{"compound": "wurtzite MgO", "experiment": "MgO (Fm-3m): band gap = 7.8 eV", "method": "DFT-HSE06", "calculated band gap [eV]": 5.1}
{"compound": "Ba3(BO3)P", "space_group": "P63/mmc", "method": "DFT-HSE06", "calculated band gap [eV]": 2.3}
{"compound": "hexagonal Gd₂O₃", "experiment": "Gd2O3 (cubic, Ia-3): band gap = 5.4 eV", "method": "PBE0", "calculated band gap [eV]": 6.3}
{"compound": "β-cristobalite SiO₂", "space_group": "I-42d, no. 122", "system": "P = 4 GPa", "experiment": "SiO2 (quartz, P3121) at ambient pressure: band gap = 9.0 eV (approximate)", "method": "DFT-PBEsol", "calculated band gap [eV]": 6.2}
{"compound": "SbNO", "space_group": "P21/c", "method": "DFT-PBEsol", "calculated band gap [eV]": 0.0}
{"compound": "trigonal CaAs₂O₆", "space_group": "P-31m, no. 162", "method": "DFT-PBEsol", "calculated band gap [eV]": 3.7}
{"compound": "trigonal Ga₂In₄P₃Sb₃", "space_group": "P3m1, no. 156", "system": "same cell size and shape as In₄Al₂P₃Sb₃", "method": "DFT-PBEsol", "calculated band gap [eV]": 0.0}
{"compound": "cubic BiSr₃N", "space_group": "Pm-3m, no. 221", "experiment": "optical gap = 0.89 eV (at an unstated temperature, by diffuse reflectance, on a powder)", "method": "r2SCAN+rVV10", "calculated band gap [eV]": 0.5}
{"compound": "cristobalite-type BPO4", "space_group": "I-4", "system": "-3% biaxial strain in the (001) plane, other dimensions held", "method": "HSE06@PBE", "calculated band gap [eV]": 9.5}
{"compound": "monoclinic GdRbCl₄", "space_group": "P2/c, no. 13", "method": "r2SCAN+rVV10", "calculated band gap [eV]": 3.9}
{"compound": "C15 V₂Ta", "space_group": "Fd-3m, no. 227", "experiment": "band gap = 0 eV (C-15, a metal, no gap)", "method": "DFT-PBEsol", "calculated band gap [eV]": 0.0}
{"compound": "tetragonal InBN₂", "space_group": "P-4m2, no. 115", "method": "DFT-PBEsol", "calculated band gap [eV]": 0.8}